Simulation summary

According to r2SCAN+rVV10, C14H10N4O6S (space group P-1) has a hole effective mass along a direction 22° from [1−1−1] of 7.5 mₑ, a hole effective mass along a direction 19° from [1−11] of 14 mₑ and a hole effective mass along a direction 17° from [110] of 23 mₑ.

At the GW (G₀W₀@PBEsol) level, Ba2GaNbO6 (space group P4/mmm) (under uniaxial strain of -0.8% in the [100] direction) shows a computed bandgap of 2.3 eV.

According to AFQMC on cohesion (with the RPA's size correction), CsNbN2 (space group Fd-3m) has an atomisation energy per atom calculated with AFQMC of 5.32 eV atom⁻¹ and a ratio of the correlation contribution to the total cohesive energy of 53 %.

According to r2SCAN+rVV10, Sn5Se6 (space group C2/m) has a worst-axis resistivity scaling figure of merit ρ_0 × λ of 42.3 ×10⁻¹⁶ Ω m².

At the SevenNet-0 (machine-learned potential) level, MgMoN2 (space group P63/mmc) shows an atomic volume of 10 Å³/atom. As measured, MgMoN2 (P63/mmc) has a volume of 9.68 Å³/atom (298 K, diffraction).

At the r²SCAN level, BaPdMoO6 (space group P312) shows a magnitude of the Mo quadrupole coupling constant of 2.73 MHz, a Mo NQR frequency ν_NQR (highest line) of 0.818 MHz, an EFG tensor eigenvalue V_zz for O of 8.96 ×10²¹ V/m², an EFG asymmetry parameter η at the O site of 0.29, a magnitude of the O quadrupole coupling constant of 5.55 MHz and an O NQR frequency ν_NQR (highest line) of 1.64 MHz.

According to r²SCAN, La4RuZn (space group F-43m) has a Zn 3d electron count per atom (filled states) of 10 and a DOS-weighted average of E − E_F over occupied Zn 3d states of -6.86 eV.

According to LDA, tetragonal SiS2 (at a pressure of 6 GPa) has an effective mass of electrons of 0.40 mₑ.

At the HSE level, KTiS2 (space group R-3m) shows a computed E_g^dir of 1.97 eV.

At the r²SCAN level, Sc4AuAsSe2 (space group P2/m) shows a reflectivity (450 nm) of 33 %, a reflectivity (550 nm) of 35 %, a reflectivity (633 nm) of 39 % and a reflectivity (650 nm) of 38 %.

According to r2SCAN+rVV10 with HSE06 band edges, F on S's site in Mg2Ga2SeS4 (space group P-3m1) (site 2d at 1/3 2/3 0.81, in the growth that favours it most) has an E_form at the VBM (q = +1) of 0.87 eV, an E_form at the VBM (q = 0) of 1.28 eV and an E_form at the VBM (q = -1) of 2.09 eV.

According to HSE, Ti2PtPdGa2 (space group P-6m2) (at 8 GPa) has an atomic volume of 14 Å³/atom.

According to r2SCAN+rVV10, CmBr2 (space group P63/mmc) has a computed electronic band gap E_g with SOC included of 0.47 eV.

At the LDA level, WPt2Se3Te3 (space group Cm) (at 4 GPa) shows a D(E) averaged from about 0.2 eV below to about 0.2 eV above E_F of 0.608 states/eV per atom.

At the r2SCAN + spin-orbit coupling level, Mn2Fe3Ge (space group I41/amd) shows a Ge orbital magnetic moment (spin quantization axis along c) of 0.003 μ_B.

At the r²SCAN level, the (001) surface of Ba3Al6Si2O16 (space group C2) shows a specific surface energy of 1.1 J/m².

At the LDA level, a neutral Ga vacancy in GaAlAsSb (space group P3m1) (36-atom cell, from the pure elements) (remark: doubtful: it includes the strain energy of another functional's geometry) shows an E_f of 2.9 eV.

According to r2SCAN+rVV10, Sr2La4As3O2 (space group I4/mmm) has a compression modulus of 69 GPa.

According to r²SCAN, HfTaN (space group C2/m) has an EFG tensor eigenvalue V_zz for Hf of -4.64 ×10²¹ V/m², an EFG asymmetry parameter η at the Hf site of 0.27, a magnitude of the Hf quadrupole coupling constant of 378 MHz, a Hf NQR frequency ν_NQR (highest line) of 80.5 MHz, an EFG tensor eigenvalue V_zz for Ta of -6.48 ×10²¹ V/m² and an EFG asymmetry parameter η at the Ta site of 0.18.

According to r²SCAN, Sc4Al3Si (space group Pmm2) has a Sc 3d electron count per atom (filled states) of 1.8, a DOS-weighted average of E − E_F over occupied Sc 3d states of -1.30 eV, an Al 3p electron count per atom (filled states) of 2.6, a DOS-weighted average of E − E_F over occupied Al 3p states of -2.17 eV, a Si 3p electron count per atom (filled states) of 3.3 and a DOS-weighted average of E − E_F over occupied Si 3p states of -2.72 eV.

According to r2SCAN+rVV10 with HSE06 band edges, interstitial Bi in Ca5Bi3F (space group I4/mcm) (in the growth that favours it most) (remark: further charges may be stable) has an E_form at the VBM (q = 0) of 1.95 eV and an E_form at the VBM (q = -1) of 1.96 eV.

At the MACE-MPA-0 (machine-learned potential) level, BaAu3Ga (space group I4mm) shows an E_f of -0.6 eV atom⁻¹.

At the r²SCAN level, the (100) surface of Y4Ge3 (space group I-43d) (a half-occupied layer of Y termination above 2 Ge) shows a work function Φ of 3.7 eV.

According to r2SCAN+D3(BJ), SrMgIn3 (space group F222) has a D(E) averaged from about 0.4 eV below to about 0.4 eV above E_F of 0.247 states/eV per atom.

At the r²SCAN level, La6MgAg (space group I4/mmm) shows a minimum lanthanum–silver bond distance d_min of 3.38 Å, a minimum lanthanum–magnesium bond distance d_min of 3.38 Å and a La–La nearest-neighbor distance of 3.74 Å.

According to r²SCAN, CeCoCd (space group Cmcm) has a Ce 5d PDOS at E_F (states/eV/Ce atom) of 0.39, a Ce 4f PDOS at E_F (states/eV/Ce atom) of 0.80, a Co 3d PDOS at E_F (states/eV/Co atom) of 0.26 and a Cd 4d PDOS at E_F (states/eV/Cd atom) of 0.004.

At the r²SCAN level, ThFe4Sb12 (space group Im-3) shows a volumetric mass density of 8.43 g/cc, a decomposition energy (negative if stable) of 66 meV/atom and a cohesive energy of 3.34 eV atom⁻¹.

According to r2SCAN+U, Ra2LaMoO6 (space group C2/m) has a La 5d electron count per atom (filled states) of 1.4, a normalized first moment of the occupied La 5d projected density of states about the VBM of -3.90 eV, a La 4f electron count per atom (filled states) of 0.3, a normalized first moment of the occupied La 4f projected density of states about the VBM of -2.81 eV, a Mo 4d electron count per atom (filled states) of 3.5 and a normalized first moment of the occupied Mo 4d projected density of states about the VBM of -4.68 eV.

According to GGA-PBEsol, Ta2NbV2 (space group Amm2) has an average bond length from Nb to its 8 closest atoms of 2.747 Å.

At the r2SCAN+rVV10 with HSE06 band edges level, BaSiN2(010)/orthorhombic BaTiO3(010) shows a VBO (BaSiN2 relative to BaTiO3) of 2.60 eV and a CBO (BaSiN2 relative to BaTiO3) of 3.23 eV.

At the r2SCAN+rVV10 with HSE06 band edges level, a Cl-on-Se substitution (ClSe) in AgBiP2Se6 (space group R-3) (18f site at (0.0, 0.37, 0.63), most favorable growth conditions for the defect) (remark: further charges may be stable) shows a formation energy for E_F in the middle of the band gap of 0.72 eV.

At the HISS level, NbCo2Sn (space group Fm-3m) shows an atomic volume of 15 Å³/atom. In the lab, it shows a volume of 14.56 Å³/atom (diffraction).